Simulation summary

Task: estimate the DFT-PBEsol result for WC-type molybdenum phosphide.
Answer: phonon-limited resistivity at 300 K 10.2 μΩ cm

Q: What does DFT-PBEsol give for hcp yttrium (remark: doubtful)?
A: The phonon-limited resistivity at 300 K is 50.8 μΩ cm.
Experiment gives it a resistivity of 57 μΩ cm (hcp, 293 K).

Task: estimate the DFT-PBEsol result for WC-type niobium mononitride (P-6m2) (+1% [11-20] uniaxial strain) (remark: doubtful).
Answer: phonon-limited resistivity at 300 K 31.1 μΩ cm
In experiments on unstrained NbN (fcc, Fm-3m), the resistivity is 78 μΩ cm.

Task: estimate the DFT-PBEsol result for vanadium (V) (Im-3m) (+1% (001) biaxial strain, out-of-plane dimension fixed).
Answer: phonon-limited resistivity at 300 K 25.7 μΩ cm
Experimentally, unstrained V (Im-3m) has a resistivity of 20.1 μΩ cm (298 K).

Task: estimate the DFT-r2SCAN result for Zn2Nb (Fd-3m) (in the ZrZn2 lattice).
Answer: phonon-limited resistivity at 300 K 36.4 μΩ cm

Task: estimate the DFT-PBEsol result for SnCa (Cmcm).
Answer: phonon-limited resistivity at 300 K 40.3 μΩ cm

Task: estimate the DFT-PBEsol result for osmium dioxide (OsO2) (P4_2/mnm) ((110) plane strained biaxially by -1.5%).
Answer: phonon-limited resistivity at 300 K 36.5 μΩ cm
Experimentally, unstrained OsO2 (P42/mnm) has a resistivity of 22.4 μΩ cm (single crystal, 295 K).

Q: What does DFT-r2SCAN give for MoTa2CN2 (Amm2)?
A: The phonon-limited resistivity at 300 K is 15.6 μΩ cm.